Simulation summary

DFT-HSE06 predicts that a (110)-oriented film of Au₂Al intermetallic (about 8 Å thick, with In for the outermost Al) has a vacuum work function of 4.15 eV. When Ca3N2 (α, anti-bixbyite, Ia-3) is measured, the band gap is 1.55 eV. DFT-HSE06 predicts that monoclinic Ca₃N₂ (calcium nitride) (space group C2/m, #12) has a theoretical smallest valence-to-conduction band gap at the same k-point of 2.436 eV. When EuF2 (Fm-3m) is measured, the longitudinal speed of sound is 4.085 km/s (fluorite, 300 K, Hill average, ultrasonic pulse), the transverse speed of sound is 2.208 km/s (fluorite, 300 K, Hill average, ultrasonic pulse) and the Debye temperature is 243 K (CaF2 type, 298 K, diffraction, X-ray Debye-Waller factors). DFT-r2SCAN gives EuF2 (space group Fm-3m) a K/G of 2.34, a speed of sound (longitudinal) of 4.33 km/s, a transverse elastic wave velocity vt of 2.26 km/s, an average sound velocity of 2.53 km/s, a TD of 297 K and a minimum phonon thermal conductivity of 0.77 W/m-K. r2SCAN+rVV10 gives C13H8AgF3N4O3S2 (space group P-1) a K/G of 2.69, a speed of sound (longitudinal) of 4.06 km/s, a transverse elastic wave velocity vt of 2.02 km/s, an average sound velocity of 2.27 km/s, a TD of 304 K and a minimum phonon thermal conductivity of 0.91 W/m-K. r2SCAN+rVV10 gives monoclinic C₁₂H₁₂O₂ (space group P2₁/c, #14) a C11 of 24.2 GPa, a C12 of 8.9 GPa, a C13 of 8.5 GPa, a C22 of 15.9 GPa, a C23 of 11.5 GPa and a C33 of 18.6 GPa. DFT-r2SCAN gives rhombohedral MgZr₃Ir₄ intermetallic (space group R-3m, #166) a real part of the dielectric function at 633 nm of 1.1 and an imaginary part of the dielectric function at 633 nm of 14. r2SCAN+rVV10 gives triclinic C₁₄H₁₈N₂O₅ (space group P-1, #2) an E_hull of 148 meV atom⁻¹, an E_coh per atom of 4.81 eV per atom and a mass density of 1.49 g/cm³. DFT-HSE06 predicts that In2Ga2AsSb3 (space group Pm) has a heat of formation of -0.23 eV per atom. DFT-r2SCAN predicts that tetragonal SrTi₂HfO₆ (strontium titanium hafnium oxide) (space group P4/mmm, #123) (at 6 GPa) has a volume change of -2.831 %. Measurements on BN (hexagonal (layered), P63/mmc) find a smallest direct gap of 6.42 eV (film, 300 K, photocurrent excitation spectroscopy). DFT-HSE06 predicts that orthorhombic BN (space group Fmm2, #42) (+1.5% shear strain between [100] and [010]) (remark: doubtful: the k-points may have missed a band edge, or a crossing of bands) has a theoretical smallest valence-to-conduction band gap at the same k-point of 5.891 eV. DFT-r2SCAN gives monoclinic Cs₃TlGe₂O₇ (space group C2/c, #15) a heat of formation of -1.70 eV per atom. r2SCAN+U predicts that rhombohedral CaNi₃(CO₃)₄ (space group R32, #155) (at 600 K) has a frequency at 90% cumulative lattice thermal conductivity of 233 cm⁻¹. DFT-r2SCAN predicts that triclinic ZnAl₂Se₃S (space group P1, #1) has a C24 of 2.8 GPa, a C25 of -0.1 GPa, a C26 of 1.3 GPa, a C34 of 2.7 GPa, a C35 of -3.2 GPa and a C36 of 0.4 GPa. DFT-r2SCAN gives monoclinic ordered CaSn₀.₅Ge₀.₅Te₂ (space group Cm, #8) a magnetic moment of 0.00 μB per atom. DFT-r2SCAN gives TaRhB2 (space group Pnma) an imaginary part of the dielectric constant due to interband transitions at 0.5 eV of 62, an imaginary part of the dielectric constant due to interband transitions at 0.75 eV of 57, an imaginary part of the dielectric constant due to interband transitions at 1 eV of 47, an imaginary part of the dielectric constant due to interband transitions at 1.25 eV of 32, an imaginary part of the dielectric constant due to interband transitions at 1.5 eV of 26 and an imaginary part of the dielectric constant due to interband transitions at 2 eV of 28. DFT-HSE06 predicts that Zn on Ti's site in amorphous TiO2 (mean over sites) (remark: this method missed its lab check; a learned potential made the glass) has an unrelaxed charge transition level from E_VBM, -1 → -2 in the -1 geometry of 3.03 eV, a vertical charge transition level below the CBM, charge -1 to -2 of 1.22 eV, an unrelaxed charge transition level from E_VBM, -2 → -1 in the -2 geometry of 0.18 eV and a vertical charge transition level below the CBM, charge -2 to -1 of 4.07 eV.